Simulation summary

When holes in MgZn3S4 in I-42m, tetragonal is calculated with HSE06+SOC, the 300 K Seebeck coefficient when doped to 1e+18 carriers per cubic centimeter is 590 uV/K, the 300 K Seebeck coefficient when doped to 1e+19 carriers per cubic centimeter is 394 uV/K, the 300 K Seebeck coefficient when doped to 1e+20 carriers per cubic centimeter is 211 uV/K and the 300 K Seebeck coefficient when doped to 1e+21 carriers per cubic centimeter is 77 uV/K. We ran HSE on ScAsS3Se in P1, triclinic and found that its computed bandgap is 1.87 eV. We ran GGA-PBEsol on AuRhIn2 in P4/mmm, tetragonal and found that its electronic density of states near the Fermi level (within about 0.2 eV) is 0.452 states/eV per atom, its mean carrier speed at the Fermi energy is 6.771 10⁵ m/s, its isotropically averaged Drude plasma energy is 6.333 eV, its basal-plane Drude plasma energy ħω_p is 6.612 eV, its intraband plasma frequency ωp (E ∥ c) is 5.734 eV and its direction-averaged ρλ is 9.982 10⁻¹⁶ Ω m². When RuAu2Zn5 in I4/mmm, tetragonal is calculated with r²SCAN, the G is 47.2 GPa, the Young's modulus E is 127 GPa, the Poisson's ratio is 0.35, the crystallographic density Dx is 11.7 g/cc, the modulus of hydrostatic compression is 139 GPa and the universal elastic anisotropy index is 0.76. We ran HSE on CO2 in P42/mnm and found that its computed bandgap is 1.84 eV. When Na2ZnCl4 in Pnma, orthorhombic is calculated with r²SCAN, the average Bader volume per Na atom is 9.4 Å^3, the average Bader volume per Zn atom is 12.7 Å^3 and the average Bader volume per Cl atom is 35.4 Å^3. When BaTiO3(11-20) [R3m] covered by HfO2(110) [Fm-3m] is calculated with r2SCAN+rVV10, the interface separation energy is 1.88 J/m2, the shortest distance across the interface is 1.88 angstrom and the interface dipole Δ is 0.46 eV. When Pd2ZrSn in P63/mmc is calculated with r²SCAN, the N(EF) including spin-orbit coupling is 0.67 per eV per atom. When Gd3SnO in Pm-3m, cubic is calculated with GGA-PBEsol, the total magnetic moment per atom is 4.25 μB/atom. When Mg3ZnTe4 in P-43m, cubic is calculated with HSE, the computed minimum direct energy gap is 2.78 eV and the computed band gap with SOC is 2.49 eV. We ran r²SCAN on ScGaAl2N4 in P3m1, trigonal (under uniaxial strain of -0.5% in the [0001] direction) and found that its unit-cell parameter a is 3.219 angstrom, its unit-cell edge length c is 10.33 angstrom, its crystallographic density Dx is 4.023 g/cc, its mean nearest-neighbor separation is 1.927 angstrom, its shortest center-to-vertex distance in the Al coordination polyhedron is 1.892 angstrom and its maximum first-shell bond length around aluminum is 1.940 angstrom. When Ge2Si2C in R3m, rhombohedral (+2.4% (0001) biaxial strain, out-of-plane dimension fixed) is calculated with HSE, the computed bandgap is 0.00 eV. When Ho3Tl5 in Cmcm, orthorhombic is calculated with r²SCAN, the N(EF) including spin-orbit coupling is 0.47 per eV per atom. We ran r2SCAN shifted to the HSE06 gap on Cu2GaAlS4 in I-4, tetragonal and found that its long-wavelength refractive index is 2.47, its ε_inf is 6.08, its optical constant n at 589 nm is 2.61, its Δn (long-wavelength limit) is 0.014, its optical anisotropy Δn (589 nm) is 0.011 and its E_onset (direct absorption, α = 1/μm) is 2.74 eV. Experimentally, VPd3 (I4/mmm) has a volume of 14.34 Å³/atom (diffraction). We ran r²SCAN on VPd3 in P6_3/mmc, hexagonal and found that its atomic volume is 14.5 Å^3/atom. When CuAuGeSe3 in Pna2_1, orthorhombic is calculated with r2SCAN+rVV10, the atomic volume is 22.7 Å^3/atom.